First-principles data

Task: estimate the HLE17 result for cubic RhAgCs₂F₆ (Fm3̄m).
Answer: electron band mass 1.36 m_0

Task: estimate the r2SCAN+rVV10 result for BiCdI (P21/m).
Answer: density of states effective mass of holes 1.2 m_0, effective density of states at the valence band edge at 300 K 3.2e+19 cm^-3 and energy separation ΔE to the next valence band 0.36 eV

Task: estimate the GGA-PBEsol result for a two-dimensional (2D) nanosheet of Sb₂Te₃.
Answer: computed band gap 0.7 eV

Task: estimate the GGA-PBEsol result for a (100)-oriented surface of orthorhombic Al₃MoTi₂ (Cmmm) (4.1 Å thick layer).
Answer: specific surface energy 1.8 J/m²

Q: What does r2SCAN with HSE06 band edges give for a magnesium atom occupying an aluminum lattice site (MgAl) in tetragonal Al₂GeSe (I4̄2d) (Δμ at the growth limit of lowest defect ΔHf)?
A: The formation energy for EF in the middle of the band gap is 1.28 eV.

Q: What does r²SCAN give for monoclinic Sc₃AsTe₂ (C2/c)?
A: The reflectance at 450 nm is 31 %, the reflectance at 550 nm is 28 %, the reflectance at 633 nm is 24 % and the reflectance at 650 nm is 23 %.

Task: estimate the r2SCAN+U shifted to the HSE06 gap result for BaMo3(BO3)4 (C2).
Answer: computed onset energy in excess of the band gap Eg 0.13 eV, direct optical absorption onset E_onset at 10 μm⁻¹ 4.35 eV, α_direct at λ = 589 nm 0.50 per μm and ideal solar conversion efficiency of a 0.5 micron thick PV cell without phonon-assisted absorption 16.9 %

Q: What does r2SCAN+rVV10 with HSE06 band edges give for the hydrogen interstitial (Hᵢ) in rhombohedral InS (R3m)?
A: The 0–0 transition energy for electron capture starting from charge state 0 is 0.96 eV, the Franck–Condon relaxation energy on electron trapping by the 0 charge state is 0.28 eV, the average phonon energy for electron capture in charge state 0 is 40 meV, the lower bound on the Huang–Rhys factor S for electron capture in charge state 0 is 7.0, the classical CC-diagram barrier to nonradiative electron trapping by a defect of charge 0 is 0.41 eV and the peak emission energy Eem for electron capture at charge 0 (if radiative) is 0.68 eV.

Task: estimate the r²SCAN result for TiGeO4 (I-4m2) (at 600 K).
Answer: κph ∥ a 11 W/m-K, lattice thermal conductivity along [010] 11 W/m-K and LTC along the c-axis 7.7 W/m-K

Task: estimate the r2SCAN+rVV10 result for rhombohedral AcNa₂KBr₆ (R3).
Answer: Vzz(K) 0.75 ×10²¹ V/m², quadrupole asymmetry parameter for potassium 0.00, abs(CQ) for K 1.09 MHz, frequency of the uppermost K NQR line 0.547 MHz, Vzz(Ac) 6.60 ×10²¹ V/m² and quadrupole asymmetry parameter for actinium 0.00

Q: What does HSE give for monoclinic In₂Ba₃As₂P₂ (Cm) ((001) plane strained biaxially by +1.5%, remaining dimensions unchanged)?
A: The computed band gap is 0.8 eV.

Q: What does r2SCAN+U give for SrCrF6 (Fm-3m)?
A: The heat of formation is -3.3 eV per atom.

Task: estimate the r²SCAN result for eta-Fe₅Si₃.
Answer: volume scaling exponent of the magnetic moment 1.15 and B 182 GPa
As measured, it has a bulk modulus of 172 GPa (Synchrotron XRD to 96 GPa).

Q: What does r2SCAN+rVV10 give for cubic TiTl₂Cl₆ (Fm3̄m)?
A: The average QTAIM atomic volume of Tl is 29.0 Å³, the average QTAIM atomic volume of Ti is 8.1 Å³ and the average QTAIM atomic volume of Cl is 27.1 Å³.

Q: What does r²SCAN give for tetragonal WVSb (P4/nmm)?
A: The magnetization M is 0.0 μ_B/atom.

Task: estimate the r²SCAN result for Ti5Ru4In (P4/mmm).
Answer: Vzz(In) -0.70 ×10²¹ V/m², quadrupole asymmetry parameter for indium 0.00, abs(CQ) for In 13.1 MHz and frequency of the uppermost In NQR line 2.18 MHz

Task: estimate the r2SCAN+rVV10 with HSE06 band edges result for a film of orthorhombic GeF₂(101) on hexagonal GaN(101̄0).
Answer: valence band offset of the film with respect to the substrate -0.625 eV and conduction band offset of the film with respect to the substrate 1.32 eV

Q: What does r2SCAN+rVV10 give for BaMg2BiSb (P3m1)?
A: The energy above the convex hull is 2 meV atom⁻¹, the cohesive energy Ec is 3.11 eV per atom, the crystal density is 5.21 g cm⁻³ and the formation energy E_f calculated with spin–orbit coupling (SOC) is -0.861 eV per atom.

Task: estimate the r²SCAN result for a (111)-oriented surface of orthorhombic AlLa₃Ge (Fmmm).
Answer: workfunction 2.9 eV

Task: estimate the r2SCAN+D3(BJ) result for tetragonal Na₂RbCsS₂ (P4mm).
Answer: ε(0) 8

Task: estimate the r²SCAN result for monoclinic Au₁₁NiSr (C2/m).
Answer: 3d orbital population per Ni atom (occupied states) 8.9, EF-referenced center of mass of the occupied Ni 3d partial DOS -1.23 eV, 5d orbital population per Au atom (occupied states) 9.8 and EF-referenced center of mass of the occupied Au 5d partial DOS -4.27 eV

Q: What does r²SCAN give for monoclinic PdLaCsO₃ (C2/m)?
A: The abs(CQ) for La is 30.8 MHz and the frequency of the uppermost La NQR line is 6.34 MHz.

Q: What does r²SCAN give for tetragonal Mn₂LaSi₂B (P4/mmm)?
A: The Vzz(La) is -8.83 ×10²¹ V/m², the quadrupole asymmetry parameter for lanthanum is 0.00, the abs(CQ) for La is 44.0 MHz, the frequency of the uppermost La NQR line is 9.43 MHz, the Vzz(Mn) is -7.36 ×10²¹ V/m² and the quadrupole asymmetry parameter for manganese is 0.21.

Task: estimate the r2SCAN+rVV10 result for a-(SiO₂)₀.₆₆₇(B₂O₃)₀.₂₃₃(P₂O₅)₀.₁ (remark: a learned potential made the glass).
Answer: average Born dynamical charge of boron 2.31 e, average Born dynamical charge of oxygen -1.56 e, average Born dynamical charge of phosphorus 3.45 e and average Born dynamical charge of silicon 3.29 e

Q: What does GGA-PBEsol give for Nb4Rh (R-3m)?
A: The lowest q = 0 optical phonon frequency ν_opt (minus sign if imaginary) is 146.2 cm^-1, the phonon contribution to the basal-plane electrical resistivity at 300 K is 23.67 micro-ohm cm, the 300 K lattice-scattering resistivity along c is 21.42 micro-ohm cm, the electron-phonon coupling strength λ is 0.534 and the electron mean free path at 300 K is 4.526 nm.

Q: What does r2SCAN shifted to the HSE06 gap give for MgInIO6 (P-31c)?
A: The direct optical absorption onset E_onset at 1 μm⁻¹ is 3.98 eV, the computed onset energy in excess of the band gap Eg is 0.25 eV, the direct optical absorption onset E_onset at 10 μm⁻¹ is 5.14 eV, the α_direct at λ = 589 nm is 0.00 per μm and the ideal solar conversion efficiency of a 0.5 micron thick PV cell without phonon-assisted absorption is 0.0 %.

Q: What does r2SCAN+U give for rhombohedral OsNiF₆ (R3̄)?
A: The effective hole mass parallel to the ab plane is 12 m_0 and the c-axis hole effective mass is 9.4 m_0.

Q: What does r2SCAN with HSE06 band edges give for the hydrogen interstitial (Hᵢ) in T-TaYO₄ (Δμ at the growth limit of lowest defect ΔHf)?
A: The formation energy at the VBM for charge state +1 is -1.75 eV and the formation energy at the VBM for charge state -1 is 6.30 eV.

Q: What does GGA-PBEsol give for tetragonal InLi₂Br₃ (P4̄m2) (under an applied pressure of 4 GPa)?
A: The lowest q = 0 optical phonon frequency ν_opt (minus sign if imaginary) is 26.06 cm^-1, the mean high-frequency relative permittivity is 4.543, the static refractive index n(0) averaged over directions is 2.131 and the birefringence Δn (ne − no) is -0.167.

Task: estimate the DFT-LDA result for cubic Fe₂NbMg (Fm3̄m).
Answer: heat of formation 0.0 eV per atom

Q: What does r²SCAN give for LaCuSe2 (P21/c)?
A: The K0 is 63 GPa.

Task: estimate the r²SCAN result for monoclinic Cu₄Pd₂Sr₃ (C2/m).
Answer: Re εr at 633 nm wavelength 0.89 and imaginary part of the dielectric constant at a wavelength of 633 nm 12